DFT results

[harmonic phonons in HSE06 (as a correction to r2SCAN's)] Pb3TiO5 (P21): vibrational entropy at 298 K (HSE06) = 273.6 J/(mol K), HSE06 harmonic constant-volume heat capacity CV at 298 K = 187.2 J/(mol K), upper-to-lower edge frequency ratio of the lowest phonon band gap (HSE06, 1 if no gap) = 1.02, maximum HSE06 phonon frequency at Γ (no NAC) = 784 1/cm, minimum phonon frequency ω_min from the HSE06 hybrid functional (negative if imaginary, otherwise 0) = 0 1/cm, lowest ω_opt(Γ) from HSE06 (< 0 if imaginary) = 28 1/cm
[r²SCAN] Dy2Au2In (P4/mbm) (remark: 4f levels left out): energy above the ground-state hull = 0.0 meV/atom, Fermi-level density of states = 0.62 per eV per atom, Sommerfeld parameter γ from the bare DOS at EF = 7.30 mJ/(mol K²), density = 11.97 g/cm^3, ΔHf (incl. SOC) = -0.939 eV/atom
[r²SCAN] orthorhombic AIS (AgInS2): vib. entropy (50 K) = 30.4 J/(mol K), vib. entropy (100 K) = 64.4 J/(mol K), vib. entropy (200 K) = 116.0 J/(mol K), vib. entropy (298 K) = 151.6 J/(mol K), vib. entropy (600 K) = 218.4 J/(mol K), vib. entropy (1000 K) = 268.8 J/(mol K)
[PBEsol+DMFT] MoVPt2Se8 (P2): Sommerfeld coefficient = 19.26 mJ/(mol K²)
[PBEsol+DMFT] Hf2PdN (R3m): Sommerfeld coefficient = 5.324 mJ/(mol K²)
[r2SCAN, harmonic, at constant volume] double perovskite barium magnesium tungstate (Ba2MgWO6): lattice specific heat at 298 K in the harmonic approximation (r2SCAN) = 199 J/(mol K)
[r²SCAN] BaAu2Sn2 (I4/mmm): energy above the ground-state hull = 31 meV/atom, atomisation energy per atom = 3.69 eV/atom, Fermi-level density of states = 0.38 per eV per atom, Sommerfeld parameter γ from the bare DOS at EF = 4.50 mJ/(mol K²), density = 9.52 g/cm^3, ΔHf (incl. SOC) = -0.612 eV/atom
[r2SCAN, harmonic, at constant volume] RbTe2O6 (C2/m): lattice specific heat at 298 K in the harmonic approximation (r2SCAN) = 174.6 J/(mol K)
[PBEsol+DMFT] Mo2GaC (P-6m2): Sommerfeld coefficient = 5.512 mJ/(mol K²)
[r²SCAN] sodium tetrafluoroaurate(III) (NaAuF4) (I4/mcm): vib. entropy (50 K) = 18.6 J/(mol K), vib. entropy (100 K) = 55.2 J/(mol K), vib. entropy (200 K) = 120.0 J/(mol K), vib. entropy (298 K) = 167.4 J/(mol K), vib. entropy (600 K) = 263.4 J/(mol K), vib. entropy (1000 K) = 337.2 J/(mol K)
[PBEsol+DMFT] TiWO4 (C2/m): Sommerfeld coefficient = 6.504 mJ/(mol K²)
[PBEsol+DMFT] Nb2S (P4/nmm), +2% uniaxial deformation along [110]: Sommerfeld coefficient = 5.832 mJ/(mol K²)
[r²SCAN] RhPt7 (Fm-3m): energy above the ground-state hull = 9 meV/atom, atomisation energy per atom = 5.65 eV/atom, Fermi-level density of states = 1.40 per eV per atom, Sommerfeld parameter γ from the bare DOS at EF = 26.32 mJ/(mol K²), density = 20.13 g/cm^3, spin-orbit-corrected cohesive energy E_coh = 5.16 eV/atom
[r²SCAN] MgTaPd4 (C2/m): energy above the ground-state hull = 87 meV/atom, atomisation energy per atom = 4.82 eV/atom, Fermi-level density of states = 0.48 per eV per atom, Sommerfeld parameter γ from the bare DOS at EF = 6.78 mJ/(mol K²), density = 11.24 g/cm^3, ΔHf (incl. SOC) = -0.471 eV/atom
[r2SCAN, quasi-harmonic to first order, at constant pressure, with the electrons' part, if any] cubic yttrium(III) oxide (Y2O3): r2SCAN isobaric heat capacity at 300 K = 102.0 J/(mol K); vs experiment: heat capacity = 102 J/(mol K) (298.15 K, evaluated compilation)
[PBEsol+DMFT] Ti7Te (Fm-3m): Sommerfeld coefficient = 33.520 mJ/(mol K²)